With HSE06, we obtain for vanadyl phosphate (VO(PO₄)) (space group P1̄) a calculated minimum direct energy gap of 3.80 eV.
With r²SCAN+D4, we obtain for copper(I) tetrabromoaluminate (CuAlBr₄) (space group P4̄2c) a density ρ of 4.01 g/cm³ and an E_compound − E_competing phases of -18 meV/atom.
Calculations on CeFeCoP2 (space group I-4m2) with LDA yield a formation energy per atom of -1.12 eV atom⁻¹.
Calculations on BaOs4Bi12 (space group Im-3) with a learned potential, quasi-harmonic to first order, on a structure that the potential relaxed and DFT didn't yield a mean linear thermal expansivity at 300 K calculated with a machine-learned force field (MLFF) of 9.4 ppm/°C, a mean linear thermal expansion coefficient from 300 to 1000 K predicted by a machine-learning potential of 9.6 ppm/°C, a MLIP-predicted mode-averaged Gruneisen parameter at T = 300 K of 1.60, an α_V K_T (300 K, ML potential) of 2.40 MPa/K, a linear thermal expansion coefficient along the a axis at 300 K from a machine-learning potential of 9.4 ppm/°C and a linear thermal expansion coefficient along the b axis at 300 K from a machine-learned potential of 9.4 ppm/°C.
Calculations on BiSr₃N (space group Pm3̄m) with r²SCAN+rVV10 yield a density ρ of 5.74 g/cm³, an E_compound − E_competing phases of -177 meV/atom and a cohesive energy of 3.75 eV atom⁻¹.
With r²SCAN+rVV10, we obtain for CuKTe (space group P6₃/mmc) a volume of 27.9 Å^3/atom. As measured, CuKTe (P63/mmc) has a volume of 28.57 Å³/atom (diffraction).
Calculations on HgAl2O4 (space group Fd-3m) with a calculation of effective masses (r²SCAN on HSE06's structure, without spin-orbit coupling) yield an absolute VBM offset between spin channels of 0.00 eV.
Calculations on Al₂GaInO₆ (space group R3) with PBEsol yield a lowest optical phonon frequency at Γ (imaginary shown as negative) of 156.8 cm⁻¹.
With r²SCAN, we obtain for NaOsO3 (space group Cmcm) a formation energy per atom of -1.39 eV atom⁻¹.
With HSE06, we obtain for MgBiO₂Br (space group Cmcm) a volume of 18.6 Å^3/atom.
With PET-MAD, we obtain for the (10-10) surface of LaIrSn (space group P-62m) an adsorption energy of intact CH₄ from a machine-learned potential, with geometries optimized by the same potential of -0.21 eV and an E_ads(dissociated CH₄, adjacent fragments, MLIP//MLIP) of -0.10 eV.
With r²SCAN, we obtain for WUBaO₇ (space group Cmcm) a formation energy per atom of -2.95 eV atom⁻¹.
Calculations on Zn₂CdS₃ (space group P3m1) with PBE yield a density ρ of 4.250 g/cm³, a mean nearest-neighbour distance of 2.387 angstrom, a lattice constant a of 3.955 angstrom, a c-axis lattice parameter of 9.789 angstrom and a mean distance between the sulfur site and the 4 closest atoms of 2.433 angstrom.
With rev-vdW-DF2, we obtain for BiAcOS₂ (space group C2/m) a volume of 24.1 Å^3/atom.
With Boltzmann equation in PET-MAD, on a structure that the potential relaxed and DFT didn't, we obtain for Co₂TlSbO₆ (space group C2/m) (temperature: 300) an isotropic average of the lattice thermal conductivity κ_l at 300 K from MLP-based BTE calculations of 11.24 W/m-K, a largest principal value of the lattice thermal conductivity tensor at 300 K (machine learning interatomic potential, phonon BTE) of 17.61 W/m-K, a lowest principal lattice thermal conductivity (LTC) at 300 K from a phonon BTE calculation with a machine learning potential (MLP) of 0.56 W/m-K, a max-to-min anisotropy ratio of the phonon thermal conductivity at 300 K from BTE calculations with a machine-learned force field of 31.61, a Tr(κ_L)/3 of the isotope-pure crystal at 300 K from the phonon Boltzmann equation with an ML interatomic potential of 11.32 W/m-K and an average phonon broadening relative to mode frequency at 300 K from the BTE with a machine-learning force field of 1.9 %.
With HSE06 with spin-orbit coupling, we obtain for PtLaAs (space group F4̄3m) a HSE06 band gap including spin–orbit coupling of 0.23 eV, a signed inversion gap at the HSE06 level (positive if normal, negative if inverted) of -1.17 eV and a HSE06 topological band gap of 0.23 eV.
Calculations on a 2D form of 1T-hafnium diselenide (4-layer-thick film) with optB88-vdW yield a cleaving energy of 0.41 J/m^2.
With r²SCAN+rVV10, we obtain for Mg₃LiS₂Br₃ (space group P3m1) (spin-restricted) a density ρ of 3.27 g/cm³ and a cohesive energy of 3.60 eV atom⁻¹.
Calculations on WRb₃O₃F₃ (space group R3) with r²SCAN+rVV10 yield a density ρ of 4.88 g/cm³ and a cohesive energy of 4.98 eV atom⁻¹.
With PBE, we obtain for gallium antimonide (GaSb) (+0.75% (110) biaxial strain) an E(ε) − E(0) of 1.023 meV/atom and an average in-plane stress (tensile positive) of 0.723 GPa.
With PBEsol, we obtain for boron suboxide (B₆O) (space group R3̄m) (-2% (0001) biaxial strain) a lowest optical phonon frequency at Γ (imaginary shown as negative) of 372.1 cm⁻¹, a mean phonon thermal conductivity κ_ph at a temperature of 300 K of 274.1 W/m-K, a κ_L (⊥ c, 300 K) of 305.6 W/m-K, a c-axis κ_lat at 300 K of 211.2 W/m-K and a κ_l,avg (300 K, no isotope scattering) of 315.2 W/m-K.
With vdW-DF-cx, we obtain for SnCaS₂ (space group I4₁/amd) a total magnetic moment per atom of 0.00 Bohr magnetons per atom.
With r²SCAN, we obtain for NbBF₈ (space group Pmmn) a density ρ of 3.13 g/cm³ and a cohesive energy of 5.14 eV atom⁻¹.
With r²SCAN, we obtain for Fe2Co3RuGe2 (space group P-4m2) a density ρ of 9.19 g/cm³, a cohesive energy of 4.89 eV atom⁻¹ and a N(E_F) of 0.192 per eV per atom.